First-principles data

Q: What does DFT (PBEsol) give for In2Ga2AsSb3 (Pmm2) (-1% biaxial strain in the (100) plane)?
A: The calculated E_g is 0.00 eV.

Task: estimate the HSE06 hybrid DFT result for NbZr3 (Pmm2).
Answer: calculated E_g 0.00 eV

Q: What does HSE06 hybrid DFT give for ilmenite NaSbO3 (R-3)?
A: The calculated E_g is 4.76 eV.
As measured, it has a band gap of 3.6 eV (ilmenite).

Task: estimate the r2SCAN+rVV10 result for AgSnH2F8 (P-1).
Answer: calculated E_g 1.38 eV

Task: estimate the HSE06 hybrid DFT result for FeCo2Pd6 (C2/m).
Answer: calculated E_g 0.00 eV

Task: estimate the mBJ result for LiBeP (P4/nmm) (under uniaxial strain of +0.75% in the [001] direction).
Answer: calculated E_g 1.84 eV

Q: What does HSE06 hybrid DFT give for Ba2IrNiZn6 (10-10) (R-3m) (d_slab = 7.6 Å)?
A: The calculated E_g is 0.00 eV.

Q: What does HSE06 hybrid DFT give for In6GaN7 (R3) (under uniaxial strain of +1.2% in the [1-100] direction)?
A: The calculated E_g is 0.69 eV.

Q: What does r2SCAN+U give for Ce3(BO3)2Cl3 (P6_3/m)?
A: The calculated E_g is 1.91 eV.

Task: estimate the HSE06 hybrid DFT result for RhSeCl (P3m1).
Answer: calculated E_g 2.24 eV
In the lab, RhSeCl (P63mc) shows a band gap of 1.4 eV (powder, 295 K, transmission EELS onset).

Q: What does r2SCAN+rVV10 give for C5H4BrNO3 (Pna2_1)?
A: The calculated E_g is 2.53 eV.

Q: What does HSE06 hybrid DFT give for Hg2Zn2S3Se (R3m)?
A: The calculated E_g is 1.19 eV.

Q: What does BLYP give for Ir2CuZn4 (Cmmm)?
A: The calculated E_g is 0.00 eV.

Task: estimate the HSE06 hybrid DFT result for K2HgNpCl6 (R3).
Answer: calculated E_g 2.55 eV

Task: estimate the HSE06 hybrid DFT result for Li3BiZn2O6 (C2/m).
Answer: calculated E_g 3.11 eV

Task: estimate the r2SCAN meta-GGA result for K2BaMo2O8 (R-3m) (under uniaxial strain of +1% in the [1-100] direction).
Answer: calculated E_g 4.89 eV